DFT results

When ScPtGa in #189 is calculated with DFT-r2SCAN, the shear modulus is 48.1 GPa, the Young's modulus is 129 GPa, the Poisson ratio is 0.34, the density is 9.94 g/cm³, the hydrostatic bulk modulus is 134 GPa and the universal anisotropy index is 0.76.

When cubic RbNiF3 in Pm-3m is calculated with r2SCAN+U, the shear modulus is 47.4 GPa, the Young's modulus is 120 GPa, the Poisson ratio is 0.26, the density is 4.92 g/cm³, the hydrostatic bulk modulus is 84.7 GPa and the universal anisotropy index is 0.02. In the lab, RbNiF3 (6H, P63/mmc) shows a density of 4.74 g/cm³ (powder, X-ray density, X-ray diffraction).

We ran DFT-r2SCAN on SrCeV2O8 in I-4m2 and found that its shear modulus is 38.0 GPa, its Young's modulus is 102 GPa, its Poisson ratio is 0.35, its density is 4.39 g/cm³, its hydrostatic bulk modulus is 110 GPa and its universal anisotropy index is 4.9.

We ran DFT-r2SCAN on La2TiS5 in #62 and found that its shear modulus is 43.5 GPa, its Young's modulus is 112 GPa, its Poisson ratio is 0.29, its density is 4.77 g/cm³, its hydrostatic bulk modulus is 86.6 GPa and its universal anisotropy index is 0.27.

When Sc4Au2In5 in P2/m is calculated with DFT-r2SCAN, the shear modulus is 41.1 GPa, the Young's modulus is 105 GPa, the Poisson ratio is 0.28, the density is 7.91 g/cm³, the hydrostatic bulk modulus is 76.4 GPa and the universal anisotropy index is 0.76.

We ran DFT-r2SCAN on PtSeCl in #131 and found that its shear modulus is 19.0 GPa, its Young's modulus is 48.7 GPa, its Poisson ratio is 0.28, its density is 7.29 g/cm³, its hydrostatic bulk modulus is 36.2 GPa and its universal anisotropy index is 1.8.

We ran DFT-r2SCAN on Sc3Zr4TaN8 in #166 and found that its shear modulus is 173 GPa, its Young's modulus is 422 GPa, its Poisson ratio is 0.22, its density is 7.13 g/cm³, its hydrostatic bulk modulus is 255 GPa and its universal anisotropy index is 0.12.

When Cu4MnTe4 in I-42m is calculated with DFT-r2SCAN, the shear modulus is 21 GPa and the Young's modulus is 56 GPa.

We ran DFT-r2SCAN on half-Heusler DyPdBi and found that its shear modulus is 43 GPa and its Young's modulus is 111 GPa.

When alpha-Mn3O4 is calculated with r2SCAN+U, the shear modulus is 50 GPa and the Young's modulus is 133 GPa.

When Rh4PtIn5 in #123 is calculated with DFT-r2SCAN, the shear modulus is 46.8 GPa, the Young's modulus is 129 GPa, the Poisson ratio is 0.37, the density is 11.7 g/cm³, the hydrostatic bulk modulus is 170 GPa and the universal anisotropy index is 2.8.

We ran DFT-r2SCAN on CaAl5 in #191 and found that its shear modulus is 32.3 GPa, its Young's modulus is 83.3 GPa, its Poisson ratio is 0.29, its density is 2.46 g/cm³, its hydrostatic bulk modulus is 65.8 GPa and its universal anisotropy index is 0.18.

We ran DFT-r2SCAN on Sc2Ni2Ag in #127 and found that its shear modulus is 39.2 GPa, its Young's modulus is 105 GPa, its Poisson ratio is 0.34, its density is 6.45 g/cm³, its hydrostatic bulk modulus is 108 GPa and its universal anisotropy index is 0.16.

When Sr2Mg(BO3)2 in #12 is calculated with DFT-r2SCAN, the shear modulus is 55.5 GPa, the Young's modulus is 142 GPa, the Poisson ratio is 0.28, the density is 4.23 g/cm³, the hydrostatic bulk modulus is 102 GPa and the universal anisotropy index is 2.2.

When Sr5ZnIn4 in #123 is calculated with DFT-r2SCAN, the shear modulus is 19.1 GPa, the Young's modulus is 47.4 GPa, the Poisson ratio is 0.24, the density is 4.90 g/cm³, the hydrostatic bulk modulus is 30.3 GPa and the universal anisotropy index is 1.7.

When rock-salt LaTe in #225 is calculated with r2SCAN+rVV10, the shear modulus is 24.0 GPa, the Young's modulus is 63.7 GPa, the Poisson ratio is 0.33, the density is 6.56 g/cm³, the hydrostatic bulk modulus is 61.0 GPa and the universal anisotropy index is 6.9. In experiments on it, the density is 6.68 g/cm³ (cubic, theoretical density) and the bulk modulus is 60.6 GPa.

We ran r2SCAN+rVV10 on C10H8MnN14 in #2 and found that its shear modulus is 5.8 GPa, its Young's modulus is 15.5 GPa, its Poisson ratio is 0.33, its density is 1.73 g/cm³, its hydrostatic bulk modulus is 14.2 GPa and its universal anisotropy index is 1.5.

When In3GaSe3 in #58 is calculated with DFT-r2SCAN, the shear modulus is 16 GPa and the Young's modulus is 40 GPa.

When MgHf2Ni9 in #123 is calculated with DFT-r2SCAN, the shear modulus is 91.8 GPa, the Young's modulus is 235 GPa, the Poisson ratio is 0.28, the density is 10.2 g/cm³, the hydrostatic bulk modulus is 180 GPa and the universal anisotropy index is 0.48.

When Sc2GeO5 in #15 is calculated with DFT-r2SCAN, the shear modulus is 67 GPa and the Young's modulus is 176 GPa.

When Gd3AlO6 in #36 is calculated with DFT-r2SCAN, the shear modulus is 64.9 GPa, the Young's modulus is 170 GPa, the Poisson ratio is 0.31, the density is 7.24 g/cm³, the hydrostatic bulk modulus is 146 GPa and the universal anisotropy index is 0.26.

We ran r2SCAN+rVV10 on La2GaSe in #63 and found that its shear modulus is 33.3 GPa, its Young's modulus is 85.1 GPa, its Poisson ratio is 0.28, its density is 6.25 g/cm³, its hydrostatic bulk modulus is 63.8 GPa and its universal anisotropy index is 0.97.

We ran DFT-r2SCAN on Zr6NiTe2 in #189 and found that its shear modulus is 66.7 GPa, its Young's modulus is 169 GPa, its Poisson ratio is 0.27, its density is 7.47 g/cm³, its hydrostatic bulk modulus is 121 GPa and its universal anisotropy index is 0.02.

We ran r2SCAN+U on Co3(AsO4)2 in #14 and found that its shear modulus is 57 GPa and its Young's modulus is 149 GPa.